BaZrS3 in P3m1, trigonal, (11-20) surface, 8.9 Å film
functional: WC
remark: doubtful: it includes the strain energy of another functional's geometry
γ_surf: 0.24 J/m2

WZ InP
functional: RPBE
computed energy gap: 0.46 eV
observed: InP (P63mc): band gap 1.42 eV (nanostructure, 300 K, photoluminescence)

Ba3BiN in P63/mmc
functional: r²SCAN+rVV10
wavenumber of the softest optical phonon: 35 1/cm
highest Γ-point phonon frequency including LO–TO splitting: 447 1/cm
total hyperbolic bandwidth: 221 1/cm

RbYS2 in R-3m, rhombohedral
functional: rVV10
hole conductivity effective mass (directional harmonic mean): 0.561 m_0

rock-salt MgSe in Fm-3m
functional: GGA-PBEsol
⟨ε∞⟩: 6.634
average κL at 300 K: 11.93 W m-1 K-1
directionally averaged lattice thermal conductivity at 300 K without isotope scattering: 12.29 W m-1 K-1
mean long-wavelength refractive index: 2.576
birefringence Δn (ne − no): 0.000
observed: electronic permittivity 5.9 (rock salt), refractive index 2.44 (rock salt, at 589 nm)

Mg2Rh2Al in I4/mmm, tetragonal
functional: r²SCAN
theoretical density: 6.09 g cm⁻³
decomposition energy (negative if stable): -1 meV atom⁻¹
cohesive energy: 4.32 eV/atom
density of states at the Fermi energy: 0.19 per eV per atom

HfZrH in Cmme, orthorhombic
functional: r²SCAN
magnetization M: 0.00 μB/atom

(NH4)2S4 in C2
functional: DD-RSH-CAM
computed energy gap: 4.54 eV

Ta in Im-3m, +1.5% biaxial strain in the (001) plane
functional: GGA-PBE
average volume per atom: 18.5 Å³/atom
observed: unstrained Ta (Im-3m): volume 18.01 Å³/atom (diffraction)

RbHgGeF6 in C2/m, monoclinic
functional: HSE
average volume per atom: 17.6 Å³/atom

YZn2 in Imma
functional: r²SCAN, from the Fermi surface
mean free-carrier plasma frequency ωpl: 4.11 eV

Re2C in P63/mmc, hexagonal
functional: r²SCAN
average volume per atom: 11.5 Å³/atom